DFT results

YHfIrO6 in P-31c | r2SCAN | shear modulus 66.9 GPa | Young's modulus 176 GPa | Poisson ratio 0.32 | density 7.91 g/cm³ | hydrostatic bulk modulus 155 GPa | universal anisotropy index 0.56
Ce2O3 in Ia-3 | r2SCAN+U | shear modulus 44.8 GPa | Young's modulus 120 GPa | Poisson ratio 0.34 | density 6.16 g/cm³ | hydrostatic bulk modulus 122 GPa | universal anisotropy index 0.13; vs lab value: density = 6.2 g/cm³ (cubic, 298 K); Ce2O3 (hexagonal A-type, P-3m1): bulk modulus = 107 GPa (powder, 300 K, angle-dispersive X-ray diffraction in diamond anvil cell)
CsCeF5 in Immm | r2SCAN with spin–orbit coupling | valence spin splitting 0.00 meV | valence spin splitting coefficient α 0.00 eV Å | conduction spin splitting 0.00 meV | conduction spin splitting coefficient α 0.00 eV Å
Fm-3m Ag(100)/P2_1/c Ca3WO6(001) junction | r2SCAN+rVV10 (remark: this method failed a lab check: work of separation) | work of separation 0.904 J/m²
CuZnV2O7 in C2 | r2SCAN and HSE06 | highest polar longitudinal frequency 1011 cm-1
AuTlI4 in C2/m, at 1 GPa | r2SCAN | onset of strong absorption (10 per μm) 1.235 eV | reflectance at 589 nm 26.04 % | refractive index at 589 nm 1.991 | extinction coefficient at 589 nm 1.350 | refractive index at 193 nm 1.455 | extinction coefficient at 193 nm 1.486
Tl3OCl in P6_3/mmc | r2SCAN+rVV10 | electron density of states mass 0.96 m_e | effective density of conduction states at 300 K 2.4e+19 per cm³ | distance to the next conduction band 0.32 eV | hole mass 0.50 m_e | hole density of states mass 1.4 m_e | effective density of valence states at 300 K 4e+19 per cm³
ordered Mg0.2Cd0.8Se in I-4, on the lattice of MgCd4S5 | B3LYP | calculated smallest direct gap 2.557 eV
CdSnF6 in R-3, Cd on Sn's site | r2SCAN with HSE06 band edges (remark: further charges may be stable) | unpaired electrons (charge 0) 2 | unpaired electrons (charge -1) 1 | unpaired electrons (charge -2) 0.00
Fm-3m TiC(100)/Im-3m Fe(110) junction, coincidence cell 2 | r2SCAN+rVV10 | work of separation 3.60 J/m² | shortest distance across 1.97 Å | contact potential -0.408 eV
Cu2In2O5 in Pna21, (100) surface, ending in half a plane of O over Cu, In, half a plane of O, O, 2 O, In, Cu, Cu, In, 2 O, O, 2 O, In, Cu, Cu, In, 2 O and O, from the bulk band edges | r2SCAN | surface ionization energy 6.0 eV
W2MoSe6 in P3m1, (0001) facet, Se termination above Mo, Se and Se, from the bulk band edges | r2SCAN+rVV10 | surface ionization energy 5.2 eV
Li2BaMg(PO4)2 in P-3, temperature: 300, mass of: Li, mass: 1.0 | Boltzmann equation in the hybrid HSE06, with Li's mass set to 1 | share of the lattice thermal conductivity that is tunnelling between modes at 300 K by the Boltzmann equation in HSE06, with one element's mass changed 10.98 % | share of the heat-carrying phonons' scattering that is by four-phonon collisions at 300 K by the Boltzmann equation in HSE06, with one element's mass changed 9.7 % | free path beyond which half of the heat is carried at 300 K by the Boltzmann equation in HSE06, with one element's mass changed 22.0 nm | lattice thermal conductivity along a at 300 K by the Boltzmann equation in HSE06, with one element's mass changed 3.43 W/(m K) | lattice thermal conductivity along b at 300 K by the Boltzmann equation in HSE06, with one element's mass changed 3.43 W/(m K) | lattice thermal conductivity along c at 300 K by the Boltzmann equation in HSE06, with one element's mass changed 2.39 W/(m K)
Hf3Rh2PdGaAl2 in Amm2 | r2SCAN | elastic constant (C44) 74.1 GPa | elastic constant (C55) 93.3 GPa | elastic constant (C66) 91.9 GPa
SrRh6SiSb3 in P-6m2 | r2SCAN | field gradient Vzz (Sr) -1.56 ×10²¹ V/m² | field gradient's asymmetry (Sr) 0.00 | quadrupole coupling size (Sr) 11.5 MHz | highest NQR line (Sr) 1.92 MHz | field gradient Vzz (Si) -0.25 ×10²¹ V/m² | field gradient's asymmetry (Si) 0.00
a-Si0.4N0.4O0.2, point defect Ru_{Si}, mean over sites | HSE06 (remark: this method failed its lab check in oxides; a learned potential made the glass) | effective correlation energy U (charge +1) 1.66 eV | effective correlation energy U (charge 0) 1.17 eV | effective correlation energy U (charge -1) 1.50 eV
SrCaZr2O6 in Cmmm | r2SCAN | nearest neighbours (Zr–O) 2.08 Å | nearest neighbours (Ca–O) 2.54 Å | nearest neighbours (Sr–O) 2.57 Å
Ni2W2O9 in Cmc2_1 | r2SCAN+U | gain of the lowest order found, collinear or not, over the try's own 0.0 meV per magnetic atom | gain of a non-collinear order with the crystal held 0.0 meV per magnetic atom | gain of a non-collinear order over the lowest collinear one 0.0 meV per magnetic atom | gain of a non-coplanar order over the lowest flat or collinear one 0.0 meV per magnetic atom | lead of the lowest order, collinear or not, over parallel spins 87 meV per magnetic atom | magnetisation with spins free to turn 0.00 T
EuNiH3 in Pm-3m | r2SCAN | colour CIELAB (L*) 59 | colour CIELAB (a*) -3 | colour CIELAB (b*) -4 | colour CIELAB (C*) 6
Ia-3d Y3Al5O12(110)/R3m GeTe(11-20) junction | r2SCAN+rVV10 | shortest distance across 1.82 Å
CsKCd2AsP in C2/m | PET-MAD-S 1.6 (machine-learned potential) | bulk modulus 31 GPa
Hf3N2 in R-3c | r2SCAN | resistivity times mean free path along worst axis 28.5 ×10⁻¹⁶ Ω m²
SrLaAuIn in F-43m | r2SCAN | unscreened plasma energy of free electrons 4.38 eV | lowest plasmon 10.87 eV | plasmonic quality −ε1/ε2 at 633 nm 0.31 | sunlight absorbed by an opaque piece 41 % | daylight through a 10 nm film 31 % | mean interband ε2 from 800 to 2500 nm 26
Mg2CdZn5O8 in P3m1, neutral Cd-on-Zn antisite (site 3 of 5), 64-atom cell, from the pure elements | PET-OMat-S (machine-learned potential) | defect formation energy 1.1 eV
Co3Se8 in R-3 | r2SCAN | net moment 0.1 μB/atom
YbFe2O4 in C2/m | r2SCAN+U | mean Bader basin volume (Yb) 12.5 Å³ | mean Bader basin volume (Fe) 9.6 Å³ | mean Bader basin volume (O) 13.8 Å³
LaCe3Pm2N6 in C2/m | r2SCAN | net moment without the 4f moments of Pm 0.00 μB per formula unit
Fe3MoO6 in R-3, start: HSE06 | G₀W₀@HSE06 | band gap by G0W0 from HSE06 1.08 eV | least direct gap within one spin by G0W0 from HSE06 1.32 eV | splitting of the conduction edge between the spins by G0W0 from HSE06 1.85 eV | splitting of the valence edge between the spins by G0W0 from HSE06 2.15 eV
CaRh2GeSi in I4mm | HSE06 | calculated band gap 0.0 eV
LiAg3Ru2O6 in C2/m, (010) facet, 4.4 Å film | BEEF-vdW | net moment 0.2 μB/atom
RhPdPtSn in Pmmm | r2SCAN | states at Fermi level with spin-orbit coupling 0.83 per eV per atom
TlNiCrCl6 in P312 | r2SCAN+U+rVV10 | largest spin moment within a sphere 2.74 μB